Compound; Symmetry; Case; Functional; Average volume per atom [Å³ per atom]; experiment
TaPt3 intermetallic; Pm-3m, no. 221; ε_biax = +1% in the (110) plane; WC; 15.6; unstrained TaPt3 (Pmmn): volume = 15.39 Å³/atom (diffraction)
platinum lead silicide (Pt10PbSi); Pmmm, no. 47; -; DFT (PBEsol); 15.4; -
SiGe; Pmma, no. 51; -; PET-OMAD-S (machine-learned potential); 21.2; -
C40 niobium disilicide; -; -; DFT (PBE); 14.7; volume = 14.60 Å³/atom (diffraction)